SmRuSi (P4/nmm) by DFT-r2SCAN -> unscreened Drude plasma frequency ħω_p 3.33 eV, lowest of the three principal unscreened plasma energies 3.16 eV, energy of the lowest plasmon mode 16.35 eV, fraction of incident sunlight absorbed by an opaque specimen 50 %, luminous transmittance T_lum for a 10 nm thin film 28 %, spectral extent of optical hyperbolicity 0.00 eV
Fe1 Nb2 S4 (P-3m1) by r2SCAN+rVV10 (remark: metallic, and in good metals electrons carry most of the heat) -> B/G ratio 1.59, longitudinal sound velocity 5.07 km s⁻¹, transverse elastic wave velocity vt 2.97 km s⁻¹, average sound velocity 3.29 km s⁻¹, Debye characteristic temperature 382 K, κL,min 0.93 W/mK
Al1 In1 N2 (Pna2_1), Al-site Mg (MgAl), host decomposition products as atomic reservoirs by r2SCAN with HSE06 band edges (remark: further charges may be stable) -> charge-state 0 formation energy (EF at the VB maximum) 2.03 eV, charge-state -1 formation energy (EF at the VB maximum) 2.74 eV
Pd9 Pt1 Sn2 (P4/mmm) by DFT-r2SCAN -> color coordinate L* 83, redness (a*) 2, b* value 3, chroma in the CIE L*a*b* colour space 3
Au11 Mg1 Sr1 (C2/m) by DFT-r2SCAN -> worst-axis resistivity scaling figure of merit ρ0 × λ 20.2 ×10⁻¹⁶ Ω m²
Ag5 Ba2 Zn3 (P-4m2) by DFT-r2SCAN -> ε2 at 3 eV excluding the intraband (Drude) term 5.1, ε2 at 5 eV excluding the intraband (Drude) term 4.2
Al1 Ga2 Ni2 (P-3m1), +1% (0001) biaxial strain by DFT-r2SCAN -> mean atomic volume 13.7 Å3/atom
Cd2 Mg1 Te4 Zn1 (I-4), gap: HSE06, wavelength: 248, period: 100, width: 30, height: 210 by Meep, on r2SCAN with the gap of HSE06 -> wire grid polarizer contrast ratio at 248 nm 60.6 dB, wire grid polarizer transmission (248 nm) 25 %
K2ThCu2S4 (C2/m), at 3 GPa by DFT-HSE06 -> calculated minimum direct band gap 1.945 eV; vs experiment: K2ThCu2S4 (C2/m) at ambient pressure: band gap = 2.17 eV (optical measurement)
H3 Ti1 V1 (R3m) by DFT-r2SCAN -> bulk elastic modulus 132 GPa
Ag2 Cd1 Ge1 S4 (Pmn2_1), Cd-site In (InCd) by r2SCAN with HSE06 band edges -> number of unpaired spins in charge state +1 0.00, number of unpaired spins in charge state 0 1, number of unpaired spins in charge state -1 0.00
Hf1 O4 Zr1 (P-4m2), missing Zr atom (VZr), under the most favorable growth conditions for the defect by r2SCAN with HSE06 band edges -> formation energy with the Fermi level at midgap 1.03 eV
Ag2 Se1 (Fm-3m) by DFT-r2SCAN -> PDOS(EF) of silver 4d orbitals per eV per atom of Ag 0.008, PDOS(EF) of selenium 4p orbitals per eV per atom of Se 0.038
Cu8 Si1 (I4/mmm) by DFT-r2SCAN -> elastic tensor component C11 276 GPa, elastic tensor component C12 81.1 GPa, elastic tensor component C13 142 GPa, elastic tensor component C33 208 GPa, elastic tensor component C44 85.0 GPa, elastic tensor component C66 18.7 GPa
Ag5 F2 O4 P1 (Amm2) by DFT-r2SCAN -> electron effective mass mn* (density of states) 0.46 m_e, electron effective density of states (Nc) at 300 K 7.8e+18 per cm³, gap to the next-higher conduction band 3.50 eV, hole effective mass 1.8 m_e, hole DOS effective mass 5.5 m_e, NV (300 K) 3.2e+20 per cm³
As1 Br6 Ni1 Rb1 (P312) by r2SCAN+U+rVV10 shifted to the HSE06 gap -> lowest photon energy with direct absorption coefficient α_dir ≥ 1 μm⁻¹ 3.89 eV, calculated energy difference ΔE (absorption onset minus band gap) 0.57 eV, lowest photon energy with direct absorption coefficient α_dir ≥ 10 μm⁻¹ 4.05 eV, direct-transition absorption coefficient α(589 nm) 0.00 per μm, theoretical maximum power conversion efficiency of a 0.5 μm thick solar cell from direct absorption 0.5 %
sapphire (Al2O3), C–Zr complex (CAl–ZrAl) by DFT-HSE06 (remark: C_Al–Zr_Al(-3) has rearranged away from the named sites; the host may rearrange around C_Al–Zr_Al(-3); C_Al–Zr_Al(-4) has rearranged away from the named sites; the host may rearrange around C_Al–Zr_Al(-4)) -> (-3/-4) level relative to the valence band maximum 6.15 eV, (-3/-4) level's depth below the conduction band minimum 1.96 eV
Cl2 Cs2 N2 O6 Pb1 (I4_1/amd), mobile holes (h⁺) by r2SCAN + spin-orbit coupling -> largest ratio of power factor to scattering time at 300 K 6.9 ×10¹⁰ W/(m K² s), largest ratio of power factor to scattering time at 600 K 13 ×10¹⁰ W/(m K² s), largest ratio of power factor to scattering time at 900 K 18 ×10¹⁰ W/(m K² s)
Cu1 K1 S2 (P4/mbm) by DFT-HSE06 -> calculated minimum vertical gap between the valence and conduction bands 1.90 eV
F7 Pu1 Tc1 (P2_1) by r2SCAN+U -> formation energy relative to the convex hull 0.0 meV/atom, mass density 5.57 g/cm^3
Cd1 Cl8 Cs1 Fe2 (P-1) by DFT-HSE06 -> calculated band gap 1.21 eV
N1 Sc1 Sn1 Ti1 (P6_3mc) by DFT-r2SCAN -> intensity reflection coefficient at 450 nm 49 %, intensity reflection coefficient at 550 nm 49 %, intensity reflection coefficient at 633 nm 52 %, intensity reflection coefficient at 650 nm 53 %
Ga1 Sn1 Zr6 (Pm-3) by DFT-r2SCAN -> normalized volume derivative of the magnetic moment, (V/M)(dM/dV) -0.37, bulk modulus B 105 GPa
Hf2 Mg1 O5 (Cmcm), missing O atom (VO), 8f lattice site located at 0, 0.05, 0.11 by DD-RSH-CAM (remark: further charges may be stable) -> (+2/+1) level relative to the valence band maximum 4.93 eV, (+2/+1) level's depth below the conduction band minimum 3.13 eV, (+1/0) level relative to the valence band maximum 5.56 eV, (+1/0) level's depth below the conduction band minimum 2.50 eV, (0/-1) level relative to the valence band maximum 7.15 eV, (0/-1) level's depth below the conduction band minimum 0.91 eV